First-principles data

ordered HfSe0.5S0.5 (space group P-3m1)
functional: HSE
theoretical band gap: 0.00 eV

MgHgZnSe3 (space group P63mc), at 6 GPa
functional: DSH
theoretical band gap: 1.74 eV

Ba2OTe (space group P4/nmm), +4.5% shear strain between [001] and [100]
functional: HSE
theoretical band gap: 2.63 eV
observed: unstrained Ba2OTe (P4/nmm): band gap 2.93 eV (single crystal, optical absorption edge)

MgAl4SiP6 (space group P-421m)
functional: HSE
theoretical band gap: 2.21 eV

Sc2C (space group P-3m1)
functional: rev-vdW-DF2
theoretical band gap: 0.00 eV

LiO (space group P-62m)
functional: M11
theoretical band gap: 9.91 eV
observed: LiO (P63/mmc): optical gap 3.0 eV (powder, 295 K, UV/Vis diffuse reflectance)

Cs2KMoBrF5 (space group I4mm), -1.5% biaxial strain in the (001) plane
functional: GAM
theoretical band gap: 1.91 eV

double perovskite Sr2CaIrO6
functional: r²SCAN
theoretical band gap: 0.63 eV